First-principles data

## BaNi₂Al₅ [Immm, orthorhombic]
r²SCAN results
modulus of elasticity in shear: 56.9 GPa
Young's modulus (Y): 136 GPa
Poisson ratio (ν): 0.19
density: 4.42 g/cm^3
K: 71.3 GPa
elastic anisotropy index Aᵁ: 0.33

## MgBeSi₂As₄ [I-42m, tetragonal]
r²SCAN results
modulus of elasticity in shear: 44 GPa
Young's modulus (Y): 111 GPa

## PdGeTe₃ [C2/m, monoclinic]
r2SCAN+rVV10 results
modulus of elasticity in shear: 13.6 GPa
Young's modulus (Y): 34.5 GPa
Poisson ratio (ν): 0.27
density: 6.18 g/cm^3
K: 21.2 GPa
elastic anisotropy index Aᵁ: 2.5

## CuCoS₂ [R-3m, rhombohedral]
r²SCAN results
modulus of elasticity in shear: 38.2 GPa
Young's modulus (Y): 103 GPa
Poisson ratio (ν): 0.34
density: 4.82 g/cm^3
K: 103 GPa
elastic anisotropy index Aᵁ: 4.7

## CH₂ClF [P2₁, monoclinic]
r2SCAN+rVV10 results
modulus of elasticity in shear: 5.8 GPa
Young's modulus (Y): 14.5 GPa
Poisson ratio (ν): 0.25
density: 1.81 g/cm^3
K: 9.6 GPa
elastic anisotropy index Aᵁ: 0.76

## Nb₆C₅H [C2/m, monoclinic]
r²SCAN results
modulus of elasticity in shear: 165 GPa
Young's modulus (Y): 409 GPa

## α-Sr₂V₂O₇
r²SCAN results
modulus of elasticity in shear: 25.5 GPa
Young's modulus (Y): 66.7 GPa
Poisson ratio (ν): 0.31
density: 4.04 g/cm^3
K: 55.9 GPa
elastic anisotropy index Aᵁ: 1.4

## Ca2PbTe3 [P4/nmm]
r2SCAN+rVV10 results
modulus of elasticity in shear: 27 GPa
Young's modulus (Y): 66 GPa

## Sc₄Pt₂Ag [R-3m, rhombohedral]
r²SCAN results
modulus of elasticity in shear: 31.4 GPa
Young's modulus (Y): 85.9 GPa
Poisson ratio (ν): 0.37
density: 8.03 g/cm^3
K: 109 GPa
elastic anisotropy index Aᵁ: 0.41

## K₂NaTe₂I [P6₃/mmc, hexagonal]
r2SCAN+rVV10 results
modulus of elasticity in shear: 7 GPa
Young's modulus (Y): 17 GPa

## DyWC₂ [Pnma, orthorhombic]
r²SCAN results
modulus of elasticity in shear: 124 GPa
Young's modulus (Y): 314 GPa
Poisson ratio (ν): 0.26
density: 11.9 g/cm^3
K: 219 GPa
elastic anisotropy index Aᵁ: 0.10

## Ba7Pt(BO3)6 [R-3]
r²SCAN results
modulus of elasticity in shear: 31.4 GPa
Young's modulus (Y): 82.2 GPa
Poisson ratio (ν): 0.31
density: 5.33 g/cm^3
K: 70.0 GPa
elastic anisotropy index Aᵁ: 0.17

## Hf₃VZn₈ [R3m, rhombohedral]
r²SCAN results
modulus of elasticity in shear: 75.2 GPa
Young's modulus (Y): 187 GPa
Poisson ratio (ν): 0.25
density: 9.85 g/cm^3
K: 123 GPa
elastic anisotropy index Aᵁ: 0.01

## SrCo2Al9 [Cmc21]
r²SCAN results
modulus of elasticity in shear: 57 GPa
Young's modulus (Y): 142 GPa

## RbI [Cmcm, orthorhombic]
r2SCAN+rVV10 results
modulus of elasticity in shear: 6 GPa
Young's modulus (Y): 15 GPa
experiment: RbI (Fm-3m): shear modulus = 5.03 GPa; RbI (NaCl structure, Fm-3m): Young's modulus = 13.04 GPa (polycrystal, 298 K, Voigt-Reuss-Hill average of single-crystal constants, from single-crystal elastic constants)

## ThIrSb [F-43m]
r2SCAN+rVV10 results
modulus of elasticity in shear: 44.7 GPa
Young's modulus (Y): 121 GPa
Poisson ratio (ν): 0.35
density: 12 g/cm^3
K: 133 GPa
elastic anisotropy index Aᵁ: 0.81